{"formula": "MgHg3S2Te2", "sg": "Amm2", "xc": "r²SCAN", "volume [Å³/atom]": 30}
{"formula": "Ni3Sb2", "sg": "No. 72", "case": "+1% (001) biaxial strain", "xc": "HSE", "volume [Å³/atom]": 16}
{"formula": "SrFe2O5", "sg": "No. 26", "xc": "r2SCAN+U", "volume [Å³/atom]": 14}
{"formula": "Ta3Sn", "sg": "No. 223", "xc": "r2SCAN+rVV10", "volume [Å³/atom]": 18, "measured": "volume 18.36 Å³/atom (diffraction)"}